According to HSE06, Fe2V4O13 (P21/c) has a calculated Eg of 3.59 eV.
At the r2SCAN level, BaMo3N6 (P-62m, no. 189) shows a calculated Eg of 0.00 eV.
According to r2SCAN+U, Mn2AlO6 (P-31m) has a calculated Eg of 0.00 eV.
At the SCAN0 level, CuGaBr4 (I-4, no. 82) shows a calculated Eg of 4.31 eV.
At the HSE06 level, GeF2 (Pnma) shows a calculated Eg of 5.21 eV.
At the HSE06 level, tetragonal TiSnO3 (P4mm) shows a calculated Eg of 2.03 eV. Experiment gives TiSnO3 (R-3) a band gap of 1.82 eV (powder, diffuse reflectance).
According to LDA, ZrSn2Se6 (R-3, no. 148) has a calculated Eg of 0.00 eV.
At the HSE06 level, Ba3SiI2 (Fddd, no. 70) shows a calculated Eg of 0.58 eV.
According to HSE06, Bi3ScO7 (C2221, no. 20) has a calculated Eg of 0.10 eV.
At the HSE03 level, In2Al2PAs3 (Cmm2, no. 35) (+1.5% (001) biaxial strain) shows a calculated Eg of 1.49 eV.
According to HSE06, α-dibismuth trimolybdenum dodecaoxide has a calculated Eg of 3.99 eV. Measurements on it find a band gap of 2.88 eV.
According to TASK, Cs2LiInCl6 (P-3m1, no. 164) (+1.5% [1-100] uniaxial strain, lateral dimensions fixed) has a calculated Eg of 5.33 eV.
According to HSE06, Mg7MnO8 (P4/mmm, no. 123) (+1% [110] uniaxial strain, lateral dimensions fixed) has a calculated Eg of 2.32 eV.
According to HSEsol, VCu2 (Cmcm) has a calculated Eg of 0.00 eV.
According to optB88-vdW, ScTa5 (P-62m, no. 189) (under 1 GPa) has a calculated Eg of 0.00 eV.
At the HSE06 level, Ag2SnF7 (C2/c, no. 15) shows a calculated Eg of 0.74 eV.
According to HSE06, LiAc2NbO6 (P21/c, no. 14) has a calculated Eg of 5.06 eV.
At the HSE06 level, Ba2TaNbO6 (Fm-3m, no. 225) shows a calculated Eg of 0.00 eV.
According to MS0, La2YMg (Pmmm, no. 47) has a calculated Eg of 0.00 eV.
At the HSE06 level, Ca3Ta2O8 (P-1, no. 2) shows a calculated Eg of 5.62 eV.
At the PBEsol level, Nb10FeCo (I4/mmm, no. 139) shows a calculated Eg of 0.00 eV.
At the r2SCANh level, NaPt2Se3 (R-3m) shows a calculated Eg of 1.34 eV.
According to HSE06, RhSbBr6 (C2) has a calculated Eg of 1.84 eV.
At the MN15 level, Cu2Ga4S6IBr (P1, no. 1) shows a calculated Eg of 4.11 eV.
At the HSE06 level, Li4Y3AsS8 (R-3m, no. 166) shows a calculated Eg of 2.62 eV.
According to LDA, β-moly disilicide (remark: doubtful: the gap is so narrow that the bands may be crossed or inverted) has a calculated Eg of 0.02 eV.
At the vdW-DF2 level, CuSiAsS (R3m, no. 160) shows a calculated Eg of 0.00 eV.
At the HSE06 level, Na5AgO4 (C2/m) shows a calculated Eg of 2.78 eV.
According to MN15-L, K3RbAg2Bi2 (Pm, no. 6) has a calculated Eg of 0.72 eV.
At the HSE06 level, Cs3HIBr (P21/m) shows a calculated Eg of 3.81 eV.
At the r2SCAN level, FeRh2Ir5 (I4/mmm) shows a calculated Eg of 0.00 eV.
According to HSE06, SrCrRuP2 (I-4m2, no. 119) has a calculated Eg of 0.00 eV.